With PBEsol, we obtain for Pb4Al2Zr8MgN4 [Pm, #6] a calculated band gap of 0.00 eV.

With HSE06, we obtain for GaBiTeO6(11-20) [P312, #149] (5.2 Å film) a calculated band gap of 3.81 eV. When bulk GaBiTeO6 (P312) is measured, the band gap is 3.49 eV (298 K, UV-vis diffuse reflectance).

With r²SCAN+rVV10, we obtain for PmTlGeS4 [P2_1/m, #11] (remark: 4f levels left out) a calculated band gap of 2.26 eV.

Calculations on ordered Mg0.4Cd0.6Se [R-3m, #166] with HSE06 yield a calculated band gap of 0.94 eV.

Calculations on ordered Mg0.5Zn0.25Hg0.25S0.25Se0.75 [Pm, #6] with HSEsol yield a calculated band gap of 1.73 eV.

With HSE06, we obtain for K2NaGaP2 (potassium sodium gallium phosphide) [Ibam, #72] a calculated band gap of 2.12 eV.

Calculations on MgTl2B4O10 [P2_1/c, #14] with HSE06 yield a calculated band gap of 2.88 eV.

Calculations on Mg2PN3 [Cc, #9] with r2SCAN yield a calculated band gap of 4.02 eV. Experimentally, Mg2PN3 (Cmc21) has a band gap of 5.0 eV (powder, diffuse reflectance).

With HSE06, we obtain for Ba2Ca2SiGeS8 [Pm] a calculated band gap of 3.61 eV.

Calculations on CuSbS [Pnma, #62] with HSE06 yield a calculated band gap of 0.62 eV.

With HSE06, we obtain for MgZn2Sb2 (magnesium zinc antimonide) [P-3m1, #164] a calculated band gap of 0.00 eV.

Calculations on AgGa5Se8 (silver gallium selenide) [C2, #5] with HSE06 yield a calculated band gap of 1.24 eV.

With HSE06, we obtain for Ca6MnO8 [Fm-3m] a calculated band gap of 3.79 eV.

With HSE06, we obtain for C6H10N4O4 [P-1, #2] a calculated band gap of 5.04 eV.

With HSE06, we obtain for In2MgGeN4 [I-42m, #121] a calculated band gap of 1.95 eV.

With HSE06, we obtain for Cs2BaCeF8 (cesium barium cerium fluoride) [I-4m2, #119] a calculated band gap of 4.55 eV.